{"formula": "half-Heusler MgNiSb", "xc": "LDA", "C44 [GPa]": 51.24, "ν_VRH": 0.279, "isotropic aggregate V_P [km s⁻¹]": 5.145, "transverse wave speed c_T in a polycrystalline solid [km s⁻¹]": 2.851, "Debye temperature Θ_D from the average sound velocity [K]": 363.2}
{"formula": "InB3N4", "sg": "P-43m", "xc": "GFN1-xTB (tight binding)", "C44 [GPa]": 142.6, "ν_VRH": 0.287, "empirically estimated Vickers hardness [GPa]": 18.67, "isotropic aggregate V_P [km s⁻¹]": 8.971, "transverse wave speed c_T in a polycrystalline solid [km s⁻¹]": 4.902, "Debye temperature Θ_D from the average sound velocity [K]": 807.1}
{"formula": "NiAs-type VP", "xc": "PET-OMAD-S (machine-learned potential)", "C44 [GPa]": 228.8, "ν_VRH": 0.209, "isotropic aggregate V_P [km s⁻¹]": 7.924, "transverse wave speed c_T in a polycrystalline solid [km s⁻¹]": 4.806, "Debye temperature Θ_D from the average sound velocity [K]": 674.8}
{"formula": "MgZnSe2", "sg": "P3m1", "xc": "PET-OMat-S (machine-learned potential)", "C44 [GPa]": 16.59, "ν_VRH": 0.323, "isotropic aggregate V_P [km s⁻¹]": 4.296, "transverse wave speed c_T in a polycrystalline solid [km s⁻¹]": 2.196, "Debye temperature Θ_D from the average sound velocity [K]": 249.5}
{"formula": "delafossite CuRhO2", "sg": "R-3m", "xc": "PET-OMat-S (machine-learned potential)", "C44 [GPa]": 12.04, "ν_VRH": 0.404, "isotropic aggregate V_P [km s⁻¹]": 5.389, "transverse wave speed c_T in a polycrystalline solid [km s⁻¹]": 2.164, "Debye temperature Θ_D from the average sound velocity [K]": 318.9}
{"formula": "zinc-blende BeSe", "sg": "F-43m", "xc": "PBEsol", "C44 [GPa]": 67.66, "ν_VRH": 0.226, "isotropic aggregate V_P [km s⁻¹]": 5.932, "transverse wave speed c_T in a polycrystalline solid [km s⁻¹]": 3.531, "Debye temperature Θ_D from the average sound velocity [K]": 454.3}
{"formula": "SbCuS2", "sg": "P3m1", "xc": "PET-MAD-S 1.6 (machine-learned potential)", "C44 [GPa]": 21.33, "ν_VRH": 0.348, "isotropic aggregate V_P [km s⁻¹]": 4.540, "transverse wave speed c_T in a polycrystalline solid [km s⁻¹]": 2.192, "Debye temperature Θ_D from the average sound velocity [K]": 267.9, "experimental value": "SbCuS2 (Pnma): longitudinal speed of sound = 3.13 km/s (single crystal, ultrasound)"}
{"formula": "delafossite CuInO2", "sg": "R-3m", "xc": "PBEsol", "C44 [GPa]": 17.58, "highest Γ-point phonon frequency of the simulation cell [cm⁻¹]": 655.7, "ν_VRH": 0.375, "isotropic aggregate V_P [km s⁻¹]": 5.361, "transverse wave speed c_T in a polycrystalline solid [km s⁻¹]": 2.397, "Debye temperature Θ_D from the average sound velocity [K]": 336.6}
{"formula": "In2GaPAs2", "sg": "I-4m2", "xc": "PBEsol", "C44 [GPa]": 42.50, "ν_VRH": 0.279, "empirically estimated Vickers hardness [GPa]": 4.896, "isotropic aggregate V_P [km s⁻¹]": 4.497, "transverse wave speed c_T in a polycrystalline solid [km s⁻¹]": 2.488, "Debye temperature Θ_D from the average sound velocity [K]": 280.9}
{"formula": "chalcopyrite CuInS2", "sg": "I-42d", "xc": "PBEsol", "C44 [GPa]": 38.72, "ν_VRH": 0.343, "isotropic aggregate V_P [km s⁻¹]": 4.791, "transverse wave speed c_T in a polycrystalline solid [km s⁻¹]": 2.342, "Debye temperature Θ_D from the average sound velocity [K]": 284.9, "experimental value": "Debye temperature = 264 K (bulk)"}
{"formula": "W2PtAl5", "sg": "P4/mmm", "xc": "PET-MAD-S 1.6 (machine-learned potential)", "C44 [GPa]": 80.99, "ν_VRH": 0.295, "isotropic aggregate V_P [km s⁻¹]": 5.411, "transverse wave speed c_T in a polycrystalline solid [km s⁻¹]": 2.919, "Debye temperature Θ_D from the average sound velocity [K]": 392.3}
{"formula": "InN", "case": "at 1.5 GPa", "xc": "PBEsol", "C44 [GPa]": 47.64, "ν_VRH": 0.333, "isotropic aggregate V_P [km s⁻¹]": 5.526, "transverse wave speed c_T in a polycrystalline solid [km s⁻¹]": 2.762, "Debye temperature Θ_D from the average sound velocity [K]": 372.2, "experimental value": "InN (P63mc): C44 = 55 GPa (film, grazing-incidence inelastic x-ray scattering); InN (P63mc) at ambient pressure: Debye temperature = 660 K (calorimetric, fit over narrow temperature range, heat capacity Debye fit)"}
{"formula": "HfNbC2", "sg": "P-6m2", "xc": "r²SCAN", "C44 [GPa]": -10.59, "intraband plasma frequency ω_p (isotropic average) [eV]": 3.826, "Drude ħω_p (ab-plane component) [eV]": 4.106, "c-axis Drude plasma frequency [eV]": 3.194, "(ρλ)_avg over directions [10⁻¹⁶ Ω m²]": 12.69, "ρλ figure of merit for basal-plane transport [10⁻¹⁶ Ω m²]": 10.87}
{"formula": "B2 TiRu", "sg": "Pm-3m", "xc": "PBEsol", "C44 [GPa]": 92.96, "intraband plasma frequency ω_p (isotropic average) [eV]": 4.968, "(ρλ)_avg over directions [10⁻¹⁶ Ω m²]": 14.53, "ν_VRH": 0.287, "isotropic aggregate V_P [km s⁻¹]": 6.669, "transverse wave speed c_T in a polycrystalline solid [km s⁻¹]": 3.645}
{"formula": "Ti2HfC3", "sg": "I4/mmm", "xc": "PET-OMAD-S (machine-learned potential)", "C44 [GPa]": 138.1, "ν_VRH": 0.225, "isotropic aggregate V_P [km s⁻¹]": 7.605, "transverse wave speed c_T in a polycrystalline solid [km s⁻¹]": 4.530, "Debye temperature Θ_D from the average sound velocity [K]": 675.6}
{"formula": "ScAu4", "sg": "I4/m", "xc": "PET-OMAD-S (machine-learned potential)", "C44 [GPa]": 66.87, "ν_VRH": 0.353, "isotropic aggregate V_P [km s⁻¹]": 3.553, "transverse wave speed c_T in a polycrystalline solid [km s⁻¹]": 1.693, "Debye temperature Θ_D from the average sound velocity [K]": 219.7}